{"formula": "SrHg3F8", "sg": "Pm-3m", "xc": "DFT (r2SCAN)", "volume [Å³/atom]": 15}
{"formula": "B6 Ge2 Ni21", "sg": "Fm-3m", "xc": "DFT (r2SCAN)", "volume [Å³/atom]": 10}
{"formula": "Al1 Ga1 N3 Sc1", "sg": "Imm2", "xc": "DFT (r2SCAN)", "volume [Å³/atom]": 10}
{"formula": "Cr1 La3 Se6", "sg": "Pnnm", "xc": "r2SCAN+rVV10", "volume [Å³/atom]": 25}
{"formula": "Ga1 Mg2 O6 V1", "sg": "R3", "xc": "DFT (r2SCAN)", "volume [Å³/atom]": 10}
{"formula": "Mo1 Pt1 Rh2", "sg": "Cmmm", "xc": "DFT-PBEsol", "volume [Å³/atom]": 14}
{"formula": "Ir1 Mn1 Ni1 V1", "sg": "Pmmm", "case": "under uniaxial strain of -2% in the [100] direction", "xc": "DFT (r2SCAN)", "remark": "doubtful", "volume [Å³/atom]": 13}
{"formula": "indium antimonide-I", "xc": "HSE06+D3", "volume [Å³/atom]": 33, "measured": "volume = 33.98 Å³/atom (diffraction)"}
{"formula": "Au1 Cl4 K5", "sg": "C2/m", "xc": "DFT-PBEsol", "volume [Å³/atom]": 32}
{"formula": "KMoO2", "sg": "R-3m", "xc": "r2SCAN+U", "volume [Å³/atom]": 14}
{"formula": "Hf6WSi", "sg": "Pm-3", "xc": "hybrid DFT (HSE06)", "volume [Å³/atom]": 20}
{"formula": "C2 Cs1 N2 Rb1", "sg": "Pmm2", "xc": "DFT-PBEsol", "volume [Å³/atom]": 28}
{"formula": "Ag3 La1 Zn2", "sg": "P6/mmm", "xc": "DFT (r2SCAN)", "volume [Å³/atom]": 20}
{"formula": "SiSe2 (silicon diselenide)", "sg": "I-42d", "xc": "PET-OMAD-S (machine-learned potential)", "volume [Å³/atom]": 25, "measured": "SiSe2 (Ibam): volume = 28.25 Å³/atom (diffraction)"}
{"formula": "Al10 Mo1 Nb2 Pt2 W1", "sg": "Fmm2", "case": "under an applied pressure of 2.5 GPa", "xc": "DFT (r2SCAN)", "volume [Å³/atom]": 15}
{"formula": "Ag1 Cu1 Zn2", "sg": "Pmmn", "xc": "AM05", "volume [Å³/atom]": 13}
{"formula": "Ag5 F4 S1", "sg": "I4/m", "xc": "DFT (r2SCAN)", "volume [Å³/atom]": 15}
{"formula": "Ga1 La1 Pd2", "sg": "R-3m", "xc": "PET-OMat-S (machine-learned potential)", "volume [Å³/atom]": 21}
{"formula": "O4 Po1 Ti1", "sg": "P2_1", "xc": "r2SCANh", "volume [Å³/atom]": 12}
{"formula": "Ga2 Po1 S4", "sg": "I4/m", "xc": "r2SCAN+D3(BJ)", "volume [Å³/atom]": 24}
{"formula": "MnTiF6", "sg": "P-1", "xc": "HSEsol", "volume [Å³/atom]": 15}
{"formula": "Bi1 Cu3", "sg": "R-3m", "xc": "DFT (r2SCAN)", "volume [Å³/atom]": 16}
{"formula": "ZrGeO4 (zirconium germanate)", "sg": "Cmmm", "case": "under an applied pressure of 6 GPa", "xc": "N12", "volume [Å³/atom]": 11, "measured": "ZrGeO4 (I41/a) at ambient pressure: volume = 10.41 Å³/atom (diffraction)"}
{"formula": "Al1 Ga1 Te2", "sg": "P4/nmm", "case": "(001) plane strained biaxially by -0.5%", "xc": "DFT (r2SCAN)", "volume [Å³/atom]": 25}
{"formula": "Ca3 I2 Mg1 P1 Sb1", "sg": "Pm", "xc": "PET-MAD-S 1.6+D3(BJ) (machine-learned potential)", "volume [Å³/atom]": 31}
{"formula": "Sr2YSbO6", "sg": "P21/c", "xc": "DFT-PBEsol", "volume [Å³/atom]": 14}
{"formula": "MgSe (magnesium selenide)", "sg": "Cm", "xc": "optB88-vdW", "volume [Å³/atom]": 27}
{"formula": "Br1 Cl6 Os1 Rb2", "sg": "P-1", "xc": "r2SCAN+rVV10", "volume [Å³/atom]": 30}
{"formula": "alpha-germanium telluride", "sg": "R3m", "case": "under uniaxial strain of +0.5% in the [1-100] direction", "xc": "hybrid DFT (HSE06)", "volume [Å³/atom]": 28, "measured": "unstrained GeTe (Fm-3m): volume = 27.27 Å³/atom (diffraction)"}
{"formula": "Co3 Ge4 Ni1 Ti2", "sg": "C222", "xc": "DFT-PBEsol", "volume [Å³/atom]": 14}
{"formula": "Au1 Co6 Cu1", "sg": "P2/m", "xc": "DFT (r2SCAN)", "volume [Å³/atom]": 12}
{"formula": "Ge1 Mg1 Zn1", "sg": "F-43m", "xc": "AM05", "volume [Å³/atom]": 19}